First-principles data

- monoclinic Tl2Ce2TiS6 (space group C2/m): r²SCAN+rVV10 magnetic moment 0.00 μB/atom
- USbSe (space group P4/nmm): LDA (VWN) magnetic moment 0.84 μB/atom [experiment: saturation moment per atom 0.56 μB (5 K, spontaneous moment from easy-axis magnetisation)]
- cryolite (trisodium hexafluoroaluminate): r²SCAN+rVV10 magnetic moment 0.00 μB/atom
- monoclinic MgBeMn2Te4 (space group Cm), +1.5% uniaxial strain along [010]: HSE06 magnetic moment 0.00 μB/atom
- tetragonal Fr2MnI2Cl4 (space group I4/mmm), +1% biaxial strain in the (001) plane, other dimensions held: r2SCAN magnetic moment 0.33 μB/atom
- Co4PtNi (space group P6/mmm), at 6 GPa: r²SCAN+rVV10 magnetic moment 1.50 μB/atom
- UIn3 (space group Pm-3m): r2SCAN magnetic moment 0.00 μB/atom
- orthorhombic La3Al2Sn2 (space group Immm): r2SCAN magnetic moment 0.00 μB/atom